MgTe (magnesium telluride) [P63/mmc] | hybrid DFT (HSE06) | calculated least direct gap 2.17 eV | calculated band gap with spin-orbit coupling 1.28 eV | calculated least direct gap with spin-orbit coupling 2.03 eV; vs measured: MgTe (F-43m): band gap = 3.6 eV, band gap = 3.5 eV (quoted in the Experimental column of Table 1)
GeSi2As [R-3m] | hybrid DFT (HSE06) | calculated least direct gap 0.88 eV
In3ICl2 [I4/mmm] | r²SCAN+rVV10 | calculated least direct gap 0.66 eV | calculated band gap with spin-orbit coupling 0.63 eV
Sn3B3O7F [Pna21] | hybrid DFT (HSE06) | calculated least direct gap 4.07 eV | calculated band gap with spin-orbit coupling 4.02 eV | calculated least direct gap with spin-orbit coupling 4.04 eV
PmGaTeO6 [P-31c] | hybrid DFT (HSE06) (remark: 4f levels left out) | calculated least direct gap 5.32 eV | calculated band gap with spin-orbit coupling 5.27 eV | calculated least direct gap with spin-orbit coupling 5.31 eV
Na3Co(CO3)(PO4) [P21] | r²SCAN+U | calculated least direct gap 3.70 eV
Cu3HfO5 [P21] | DFT (r2SCAN) | calculated least direct gap 0.92 eV
HgCdGeO4 [Cmcm] | hybrid DFT (HSE06) | calculated least direct gap 2.39 eV | calculated band gap with spin-orbit coupling 2.31 eV | calculated least direct gap with spin-orbit coupling 2.40 eV